Computed values

HfB [Cmcm] by PBEsol → lowest Γ-point phonon frequency excluding acoustic modes (imaginary reported as negative) 166.9 1/cm, average linear thermal expansion coefficient at 300 K 5.723 10⁻⁶/K, average Grüneisen parameter at 300 K 1.349, C_p at 300 K 40.14 J/(mol K), entropy at 298.15 K 44.06 J/(mol K)
LuSc3N4 [P4/mmm] by PBEsol → lowest Γ-point phonon frequency excluding acoustic modes (imaginary reported as negative) 135.4 1/cm, average linear thermal expansion coefficient at 300 K 8.158 10⁻⁶/K, basal-plane linear expansion coefficient α_⊥ at 300 K 8.098 10⁻⁶/K, α_c at 300 K 8.279 10⁻⁶/K, average Grüneisen parameter at 300 K 1.803, C_p at 300 K 157.44 J/(mol K)
VZn3 [Pm-3m] by PET-OMAD-S (machine-learned potential) → lowest Γ-point phonon frequency excluding acoustic modes (imaginary reported as negative) 155.8 1/cm, average linear thermal expansion coefficient at 300 K 11.05 10⁻⁶/K, average Grüneisen parameter at 300 K 1.500, C_p at 300 K 94.84 J/(mol K), entropy at 298.15 K 123.64 J/(mol K)
RhB [P-6m2] by PBEsol → lowest Γ-point phonon frequency excluding acoustic modes (imaginary reported as negative) 442.6 1/cm, average linear thermal expansion coefficient at 300 K 6.563 10⁻⁶/K, basal-plane linear expansion coefficient α_⊥ at 300 K 7.581 10⁻⁶/K, α_c at 300 K 4.528 10⁻⁶/K, average Grüneisen parameter at 300 K 1.772, C_p at 300 K 39.84 J/(mol K)
pyrite-type RuS2, at 9 GPa by PET-OMAD-S (machine-learned potential) → lowest Γ-point phonon frequency excluding acoustic modes (imaginary reported as negative) 180.2 1/cm, average linear thermal expansion coefficient at 300 K 5.564 10⁻⁶/K, average Grüneisen parameter at 300 K 1.522, C_p at 300 K 61.41 J/(mol K), entropy at 298.15 K 53.82 J/(mol K); vs expt.: RuS2 (Pa-3) at ambient pressure: heat capacity = 60.81 J/(mol K) (powder, 298.15 K, adiabatic calorimetry), standard entropy = 56.04 J/(mol K) (powder, 298.15 K, adiabatic calorimetry)
VW [Fd-3m] by PET-OMAD-S (machine-learned potential) → lowest Γ-point phonon frequency excluding acoustic modes (imaginary reported as negative) 181.9 1/cm, average linear thermal expansion coefficient at 300 K 5.815 10⁻⁶/K, average Grüneisen parameter at 300 K 1.507, C_p at 300 K 46.64 J/(mol K), entropy at 298.15 K 59.38 J/(mol K)
PtCu3 [Pmmm] by r²SCAN → lowest Γ-point phonon frequency excluding acoustic modes (imaginary reported as negative) 100.0 1/cm, average linear thermal expansion coefficient at 300 K 12.38 10⁻⁶/K, average Grüneisen parameter at 300 K 2.166, C_p at 300 K 98.04 J/(mol K), entropy at 298.15 K 138.24 J/(mol K)
Al3B3P4As2 [P3m1] by PET-OMAD-S (machine-learned potential) → lowest Γ-point phonon frequency excluding acoustic modes (imaginary reported as negative) 55.42 1/cm, average linear thermal expansion coefficient at 300 K 1.962 10⁻⁶/K, average Grüneisen parameter at 300 K 0.297, C_p at 300 K 230.4 J/(mol K), entropy at 298.15 K 246.6 J/(mol K)
In5P2As2Sb [I-4m2] by PBEsol → lowest Γ-point phonon frequency excluding acoustic modes (imaginary reported as negative) 31.93 1/cm, average linear thermal expansion coefficient at 300 K 3.693 10⁻⁶/K, average Grüneisen parameter at 300 K 0.453, C_p at 300 K 234.9 J/(mol K), entropy at 298.15 K 384.2 J/(mol K)
TiO2-B by PET-OMAD-S (machine-learned potential) → lowest Γ-point phonon frequency excluding acoustic modes (imaginary reported as negative) 115.2 1/cm, average linear thermal expansion coefficient at 300 K 3.966 10⁻⁶/K, average Grüneisen parameter at 300 K 0.837, C_p at 300 K 56.31 J/(mol K), entropy at 298.15 K 52.02 J/(mol K); vs expt.: TiO2 (P42/mnm): standard entropy = 50.1 J/(mol K) (polycrystal, 298.15 K, relaxation calorimetry); TiO2 (phase not stated): linear thermal expansion coefficient = 9 10⁻⁶/K (ceramic, commercial substrate), Grüneisen parameter = 1.28; TiO2 (tetragonal): heat capacity = 56.7 J/(mol K) (311 K)
YAu2 [I4/mmm] by PBEsol → lowest Γ-point phonon frequency excluding acoustic modes (imaginary reported as negative) 79.69 1/cm, average linear thermal expansion coefficient at 300 K 13.24 10⁻⁶/K, basal-plane linear expansion coefficient α_⊥ at 300 K 14.79 10⁻⁶/K, α_c at 300 K 10.16 10⁻⁶/K, average Grüneisen parameter at 300 K 2.233, C_p at 300 K 75.72 J/(mol K)
Al2SSe2 [Imm2] by r²SCAN → lowest Γ-point phonon frequency excluding acoustic modes (imaginary reported as negative) 95.82 1/cm, average linear thermal expansion coefficient at 300 K 8.307 10⁻⁶/K, average Grüneisen parameter at 300 K 0.526, C_p at 300 K 109.85 J/(mol K), entropy at 298.15 K 143.35 J/(mol K)